DFT results

We ran r²SCAN+rVV10 shifted to the HSE06 gap on monoclinic C20H22F4O6S2 (C2, #5) and found that its energy at which direct absorption first reaches 1 per micrometre is 5.26 eV, its calculated absorption onset relative to the band gap is 0.03 eV, its energy at which direct absorption first reaches 10 per micrometre is 5.27 eV, its direct absorption coefficient at 589 nm is 0.00 per μm and its limiting efficiency of a 0.5-micrometre-thick solar cell based on the direct absorption spectrum is 0.0 %.

We ran HSE06, on the structure from r²SCAN+U, of the electrons alone, at long wavelengths on MnTiSiO5 (C2/c) and found that its optical anisotropy Δn is 0.133 and its RI is 2.023.

We ran r²SCAN+rVV10 with HSE06 band edges on aluminum-site magnesium in cubic AlIn3Sb4 (P-43m, #215) (optimal growth conditions for forming the defect) and found that its E_form (E_F at midgap) is 0.21 eV.

We ran r2SCAN meta-GGA on orthorhombic CuGe4HfZr (Cmcm, #63) and found that its per-atom electron population of the occupied Hf(5d) states is 3.2, its mean energy of the filled hafnium 5d states measured from the Fermi level is -2.99 eV, its per-atom electron population of the occupied Zr(4d) states is 3.2, its mean energy of the filled zirconium 4d states measured from the Fermi level is -2.31 eV, its per-atom electron population of the occupied Cu(3d) states is 9.7 and its mean energy of the filled copper 3d states measured from the Fermi level is -3.35 eV.

When Na2ThAs2 (P-3m1) (+1.2% biaxial strain in the (11-20) plane) is calculated with LC-ωPBE, the calculated minimum direct band gap is 6.475 eV, the E_strained − E_unstrained is 2.332 meV atom⁻¹ and the average in-plane stress (tensile positive) is 1.181 GPa.

When triclinic As2Ga6PSb3 (P1, #1) is calculated with PET-MAD-S 1.6 (machine-learned potential), the wavenumber of the lowest-lying optical phonon at the Brillouin zone centre (negative if imaginary) is 48.26 cm-1.

When monoclinic CeN6Pu2U3 (C2/m, #12) is calculated with r2SCAN meta-GGA, the minimum U–N interatomic distance is 2.37 Å, the minimum Pu–N interatomic distance is 2.54 Å and the minimum Ce–N interatomic distance is 2.57 Å.

When P6/mmm TaB2(0001) on Im-3m W(100), fit 4 is calculated with r²SCAN+rVV10, the work per unit area to separate the interface into two free surfaces is 5.82 J/m^2, the shortest interfacial contact distance is 2.60 Å and the contact potential V_c is 0.688 eV.

We ran r2SCAN meta-GGA on rhombohedral MoO12Y6 (R-3, #148) and found that its hole Fröhlich coupling constant is 4.98, its hole-polaron binding energy E_b is 373 meV and its mean polar LO phonon energy is 69 meV.

We ran r²SCAN+rVV10 on 3R-MoSSe (R3m, #160) (600 K) and found that its median group velocity of heat-carrying phonons along the direction of highest thermal conductivity is 2.7 km s⁻¹ and its median phonon scattering time for heat-carrying modes in the direction of best heat conduction is 15 ps.

When tetragonal CaLa2Zn (P4/mmm, #123) is calculated with DFT (PBEsol), the in-plane ρλ product is 21.33 10⁻¹⁶ Ω m², the (ρλ)_c is 16.49 10⁻¹⁶ Ω m², the ν_VRH is 0.252, the longitudinal sound speed in the polycrystalline material is 3.117 km s⁻¹, the transverse elastic wave velocity in the polycrystal is 1.795 km s⁻¹ and the Debye temperature Θ_D from the average sound velocity is 188.1 K.

We ran r2SCAN meta-GGA on orthorhombic AlCrGe (Fdd2, #43) and found that its L* is 75, its color coordinate a* is 1, its yellowness (b*) is -4 and its CIELAB chroma C* is 4.

We ran r2SCAN meta-GGA on tetragonal GaPd2Sr5 (I4/mcm, #140) and found that its real part of the dielectric function at 633 nm is -3.4 and its imaginary relative permittivity (2nk) at 633 nm is 14.

When cubic Laves phase PuNi2 (Fd-3m) is calculated with r2SCAN meta-GGA, the mean Bader basin volume V_Bader of Pu is 18.6 Å³ and the mean Bader basin volume V_Bader of Ni is 13.0 Å³.

When NaCl-type SeZn is calculated with PET-MAD-S 1.6 (machine-learned potential), the average volume per atom is 18.8 Å3/atom. In experiments on SeZn (F-43m), the volume is 22.76 Å³/atom (diffraction).

When rhombohedral Co3Mg2Ni (R-3m, #166) is calculated with r2SCAN meta-GGA, the Co 3d projected DOS at the Fermi level (states/eV per Co atom) is 0.87 and the Ni 3d projected DOS at the Fermi level (states/eV per Ni atom) is 0.66.

We ran r2SCAN meta-GGA on monoclinic Cu2S3Y (C2/m, #12) and found that its calculated energy gap is 0.00 eV.

When tetragonal FeIrZr2 (P4/mmm, #123) is calculated with r2SCAN meta-GGA, the real part of the dielectric function at 633 nm is 1.7 and the imaginary relative permittivity (2nk) at 633 nm is 18.

When orthorhombic BaO5Y2Zn (Pnma, #62) is calculated with r2SCAN meta-GGA, the effective mass of electrons is 1.20 m_0.

We ran r2SCAN meta-GGA on tetragonal AlGeLiS4 (I-4, #82) and found that its electron effective mass for density of states calculations is 0.78 m_0, its electron effective density of states (Nc) at 300 K is 1.7e+19 cm⁻³, its energy separation to the next conduction band is 1.05 eV, its valence-band hole effective mass is 2.7 m_0, its density-of-states mass m_d* for holes is 8.8 m_0 and its effective density of states for holes at T = 300 K is 6.6e+20 cm⁻³.

When the neutral iridium vacancy in cubic AgIrScZr (F-43m, #216) (periodic cell with 32 atoms) is calculated with optB88-vdW, the density of states within about 0.4 eV of the Fermi energy is 0.832 states/eV per atom.

When cubic AlF6Sr (Fm-3m, #225) (+3.6% isotropic strain within the (001) plane) is calculated with PET-MAD-S 1.6 (machine-learned potential), the wavenumber of the lowest-lying optical phonon at the Brillouin zone centre (negative if imaginary) is 18.37 cm-1.

When tetragonal ClInO3Sr2 (P-42_1m, #113) is calculated with r²SCAN+rVV10, the average volume per atom is 17.3 Å3/atom.

When orthorhombic CaP2SrZn (Cmc2_1, #36) is calculated with r2SCAN meta-GGA (remark: signs depend on the cell's orientation), the second-order nonlinear coefficient d32 is 21.2 pm/V, the second-order nonlinear coefficient d31 is 10.8 pm/V and the second-order nonlinear coefficient d33 is -3.68 pm/V.